First-principles data

crystal	space group	case	functional	remark	result	expt.
BaMgAuGa2	Imm2, orthorhombic	-	r²SCAN	-	interband ε2 (0.5 eV) 34; interband ε2 (0.75 eV) 28; interband ε2 (1 eV) 28; interband ε2 (1.25 eV) 24; interband ε2 (1.5 eV) 21; interband ε2 (2 eV) 31	-
MnCo3	I4/mmm, tetragonal	-	r²SCAN	metallic, and in good metals electrons carry most of the heat	bulk over shear modulus 1.78; longitudinal sound speed 6.22 km/s; transverse sound speed 3.52 km/s; mean sound speed 3.92 km/s; Debye temperature 516 K; minimum lattice thermal conductivity 1.4 W/(m K)	-
TiNb3C2As2	P3m1	-	r²SCAN	-	shear modulus 135 GPa; Young's modulus 332 GPa; Poisson ratio 0.23; density 7.38 g/cm³; hydrostatic bulk modulus 208 GPa; universal anisotropy index 0.26	-
ErTl3	Pm-3m	-	r²SCAN	-	permittivity at 633 nm (ε1) -21; permittivity at 633 nm (ε2) 17	-
MnSn2I6	P-31m, trigonal	-	r2SCAN+U+rVV10 shifted to the HSE06 gap	-	refractive index at 589 nm (across c) 2.78; refractive index at 589 nm (along c) 2.61	-
Y2CuZn4Al3	P-4m2, tetragonal	-	r²SCAN	-	states at the Fermi level 0.32 per eV per atom	-
Co10NiPtAl4	Imm2, orthorhombic	ε = -4.5% along [100], all other strain components zero	GGA-PBEsol	doubtful	energy relative to the unstrained cell 26.80 meV/atom	-
C16H14	P21, monoclinic	-	r2SCAN+rVV10	-	volume 9 Å³/atom	volume 9.25 Å³/atom (100 K, diffraction)
CuAu-ordered Ga2AsP	P-4m2	-	r²SCAN	-	specific heat at 300 K 0.369 J/(g K)	-
HgZnS2	Cm, monoclinic	negative charge carriers (e⁻)	HSE06 with spin–orbit coupling	-	highest power factor over relaxation time (300 K) 1.5 ×10¹⁰ W/(m K² s); highest power factor over relaxation time (600 K) 4.1 ×10¹⁰ W/(m K² s); highest power factor over relaxation time (900 K) 7.4 ×10¹⁰ W/(m K² s)	-
Mg2Ir2Al	Immm, orthorhombic	(010) surface, 5.6 Å thick	HSE06	-	work function 3.8 eV	-
Rb2AuO2	I4/mmm	-	r2SCAN+rVV10	-	sizes of spin moments (with spin-orbit coupling, Au) 0.23 μB; sizes of spin moments (with spin-orbit coupling, O) 0.31 μB	-